Calculated properties

Calculations on Pd4Bi3 (space group I4/mmm) with r2SCAN meta-GGA yield a reflectivity at 450 nm of 52 %, a reflectivity at 550 nm of 61 %, a reflectivity at 633 nm of 67 % and a reflectivity at 650 nm of 67 %.
With r2SCAN+U shifted to the HSE06 gap, we obtain for RuCoF$_{6}$ (space group #1) a calculated E$_{onset}$ − E$_{g}$ of 0.05 eV, a threshold energy for direct absorption of 10 per micrometer of 3.58 eV, a direct contribution to the absorption coefficient at 589 nm of 0.00 per μm and a limiting efficiency of a 0.5-micrometre-thick solar cell based on the direct absorption spectrum of 4.6 %.
Calculations on Hf$_{10}$Si$_{6}$C (space group #162) with PET-MAD-S 1.6 (machine-learned potential) yield a B$_{0}$ of 135 GPa.
With r2SCAN+rVV10+SOC, we obtain for Ti$_{2}$Se$_{3}$ (space group #166) (+1% axial strain in the [11$\bar{2}$0] direction) a density of states within about 0.2 eV of the Fermi energy of 0.774 states/eV per atom.
With r2SCAN meta-GGA, we obtain for ThAg2P2 (space group P-3m1) an energy separation between the two highest valence bands of 0.00 eV.
With r2SCAN meta-GGA, we obtain for Ca5Ge3 (space group I4/mcm) a G-modulus of 30 GPa and a Young's modulus of 73 GPa.
Calculations on a substitutional Pt impurity ($\mathrm{Pt_{Si}}$) in silicon (Si) (in the growth environment that most promotes this defect) with r2SCAN with HSE06 band edges yield a formation energy (E$_{F}$ = E$_{g}$/2) of 1.55 eV.
Calculations on rutile chromium dioxide (space group #136) with r2SCAN+U yield an absorption cross section per unit volume of a small sphere in water from 400 to 700 nm of 9.9 μm²/μm³ and an absorption cross section per unit volume of a small sphere in water from 700 to 1350 nm of 16 μm²/μm³.
Calculations on aluminum antimonide (AlSb) (space group #194) (under biaxial strain of +2% in the (0001) plane) with HSE06 hybrid DFT yield a frequency of the lowest Γ-point optical mode (negative values denote imaginary frequencies) of 110.3 cm⁻¹.
Calculations on TlGaSe$_{2}$O$_{8}$ (space group #12) with r2SCAN meta-GGA yield an average atomic basin volume of thallium from Bader analysis of 30.5 Å³, an average atomic basin volume of gallium from Bader analysis of 6.8 Å³, an average atomic basin volume of selenium from Bader analysis of 8.4 Å³ and an average atomic basin volume of oxygen from Bader analysis of 15.5 Å³.
Calculations on Pt$_{2}$PdCoO$_{6}$ (space group #65) with r2SCAN+U shifted to the HSE06 gap yield a refractive index along the a axis at 589 nm of 2.91, an index of refraction for b-polarized light (589 nm) of 2.97 and an index of refraction along c at a wavelength of 589 nm of 3.18.
With r2SCAN meta-GGA, we obtain for ScNi4Sn (space group F-43m) a D$_{calc}$ of 8.28 g/cm^3, a formation energy with respect to competing phases of -19 meV atom⁻¹, an E$_{coh}$ per atom of 4.70 eV/atom and a density of states at the Fermi level of 0.72 per eV per atom.
Calculations on CaFeAuP (space group P4/nmm) with r2SCAN meta-GGA yield a d$_{NN}$(Fe–P) of 2.31 Å, a shortest Au–Au distance of 2.71 Å and a d$_{NN}$(Ca–P) of 3.03 Å.
With r2SCAN meta-GGA, we obtain for Re$_{2}$Cd$_{2}$O$_{7}$ (space group #227) an unscreened Drude plasma energy of 0.91 eV, a solar-weighted absorptance of an optically thick sample of 67 %, a luminous transmittance T$_{lum}$ for a 10 nm thin film of 84 % and an average interband dielectric loss factor ε″ over the 800–2500 nm band of 18.
Calculations on amorphous Zr58Hf15Sc14Ta13 oxide with r2SCAN+rVV10 (remark: a learned potential made the glass) yield a mean Z*_Hf of 5.07 e, a mean Z*_O of -2.57 e, a mean Z*_Sc of 3.89 e, a mean Z*_Ta of 6.10 e and a mean Z*_Zr of 5.22 e.
With SevenNet-0 (machine-learned potential), we obtain for Ti$_{2}$SrKO$_{6}$ (space group #123) (remark: without LO-TO splitting) a highest optical phonon frequency at Γ of 700 cm⁻¹.
When unstrained CaO (Fm-3m) is measured, the band gap is 6.9 eV (direct, optical). Calculations on calcium oxide (CaO) (under biaxial strain of -0.8% in the (111) plane) with DFT (PBEsol) yield a calculated band-gap energy of 3.52 eV.
Calculations on Al$_{9}$NiCa (space group #194) with r2SCAN meta-GGA (remark: without LO-TO splitting) yield a highest optical phonon frequency at Γ of 361 cm⁻¹.
Calculations on RuY$_{2}$Ge (space group #11) with r2SCAN meta-GGA yield an Y 4d electron count per atom (filled states) of 2.0, an yttrium 4d band centre (filled states only, Fermi level at zero) of -2.02 eV, a Ru 4d electron count per atom (filled states) of 7.5, a ruthenium 4d band centre (filled states only, Fermi level at zero) of -2.09 eV, a Ge 4s electron count per atom (filled states) of 1.4 and a germanium 4s band centre (filled states only, Fermi level at zero) of -8.88 eV.
With r2SCAN+rVV10, we obtain for In$_{2}$NiTe$_{4}$ (space group #1) a DOS(E$_{F}$) (with SOC) of 0.04 per eV per atom.
In experiments on FeF2 (P42/mnm), the ordered moment is 4.05 μB (for Fe, at a low temperature). Calculations on rutile iron(II) fluoride (space group #136) with r2SCAN+U yield a spin magnetic moment μ$_{S}$ on the iron atom of 3.45 Bohr magnetons.
With HSE06 hybrid DFT, we obtain for Rb$_{4}$SiSe$_{4}$ (space group #137) a calculated band-gap energy of 3.17 eV.
With r2SCAN meta-GGA, we obtain for barium cadmium pyrophosphate (BaCdP$_{2}$O$_{7}$) (space group #2) an E$_{f}$ of -2.59 eV/atom.
With HISS, we obtain for a (001) slab of AlFeGe (space group #129) (16.4 Å thick) a work function of 3.91 eV.